Calculated properties

DFT-HSE06 predicts that CeVO3 [P21/c] has a theoretical electronic band gap of 2.7 eV.
G0W0 with spin-orbit coupling gives In2Te3 [P6_1, no. 169] a theoretical electronic band gap of 1.6 eV. In experiments on In2Te3 (F-43m), the band gap is 1.0 eV (298 K).
r2SCAN+U gives AcNiRhO6 [P312] a theoretical electronic band gap of 0.5 eV.
DFT-r2SCAN predicts that ScCu3Zn9 [C2/m, no. 12] has a theoretical electronic band gap of 0.0 eV.
DFT-HSE06 predicts that GaSn4Sb5 [R3m, no. 160] has a theoretical electronic band gap of 0.5 eV.
HSE06+D3(BJ) gives KSnFI2 [P2_1/m, no. 11] (+3% biaxial strain in (001), no Poisson relaxation) a theoretical electronic band gap of 3.2 eV.
HSE03 gives KBe2BO3F2 [R-3c, no. 167] a theoretical electronic band gap of 7.9 eV. As measured, KBe2BO3F2 (R32) has an optical gap of 8.43 eV (UV absorption edge).
DFT-HSE06 gives NaTlTe2 [P-6m2, no. 187] a theoretical electronic band gap of 0.0 eV.